Computed values

Q: What does PET-OMat-S (machine-learned potential) give for AgCuAl (P3m1)?
A: The lowest zone-center optical phonon frequency (negative if imaginary) is 86.59 1/cm.

Task: estimate the DFT-PBE result for Ti2AlC MAX phase (P63/mmc).
Answer: net magnetic moment μ 0.0 μB per atom

Task: estimate the DFT-r2SCAN result for PdPt4InSi (P4/mmm).
Answer: density 15.44 g/cm3, energy above the lowest-energy combination of other phases -26 meV/atom, cohesive energy of the solid 5.48 eV atom⁻¹ and DOS at E_F 0.33 per eV per atom

Task: estimate the DFT-r2SCAN result for K4Pt3O8 (R-3m).
Answer: density 7.02 g/cm3 and cohesive energy of the solid 3.87 eV atom⁻¹

Task: estimate the DFT-PBE result for NbIr3 (Pm-3m).
Answer: lowest zone-center optical phonon frequency (negative if imaginary) 131.7 1/cm

Task: estimate the DFT-r2SCAN result for TlZrTe2 (P6_3/mmc).
Answer: average volume per atom 31 Å3/atom

Q: What does r2SCAN+rVV10 give for TlCdSbTe3 (R3m)?
A: The bulk modulus B_0 is 36 GPa.

Q: What does DFT-PBE give for Sc3InC (Pm-3m) (on the lattice of Ti3InC)?
A: The calculated bandgap energy is 0.0 eV.

Q: What does DFT (LDA) give for lithium chloride (LiCl) (F-43m)?
A: The TDDFT absorption depth at 30.4 nm is 571.5 nm, the TDDFT absorption depth at 58.4 nm is 14.1 nm, the reflectance at a wavelength of 30.4 nm from time-dependent density functional theory is 0.16 %, the reflectance at a wavelength of 58.4 nm from time-dependent density functional theory is 5.3 % and the α⁻¹(30.4 nm)/α⁻¹(58.4 nm) is 40.6.

Q: What does DFT-HSE06 give for K4CuF5 (R-3m)?
A: The calculated bandgap energy is 4.2 eV.

Q: What does GW (G0W0@PBE) give for GaAl2N3 (P3m1)?
A: The calculated bandgap energy is 4.3 eV.
When GaAl2N3 (alloy, P63mc) is measured, the band gap is 4.87 eV (film, optical transmittance and reflectance).

Task: estimate the DFT-PBE result for SmRu5 (P6/mmm).
Answer: density 10.62 g/cm3, energy above the lowest-energy combination of other phases 271 meV/atom and DOS at E_F 2.04 per eV per atom

Task: estimate the DFT-r2SCAN result for Lu3In3SiF22 (Fm-3m) (remark: without LO-TO splitting).
Answer: maximum zone-center phonon frequency (no LO-TO splitting) 744 1/cm

Q: What does r2SCAN+rVV10 give for AgPbAsSe3 (Cm)?
A: The ΔE_f is -0.3 eV atom⁻¹.

Task: estimate the DFT-r2SCAN result for Pd5CdSe (P4/mmm).
Answer: hyperbolic window width ΔE 0.00 eV, metric chroma (C*) 3, CIELAB lightness 81, a* 1, b* (yellowness/blueness) 2 and smallest principal plasma frequency ħω_p 3.02 eV

Q: What does r2SCAN, harmonic give for CaMg2Ag (Cmcm)?
A: The lowest Γ-point optical phonon frequency (r2SCAN, negative if imaginary) is 67 1/cm, the highest Γ-point phonon frequency without LO-TO splitting (r2SCAN) is 234 1/cm, the minimum r2SCAN phonon frequency at cell-doubling zone-boundary points (negative if imaginary) is 43 1/cm, the largest imaginary phonon frequency (r2SCAN, given as negative, 0 if none) is 0 1/cm, the maximum phonon wavenumber at the r2SCAN level is 239 1/cm and the average phonon frequency ⟨ω⟩ calculated with r2SCAN is 148 1/cm.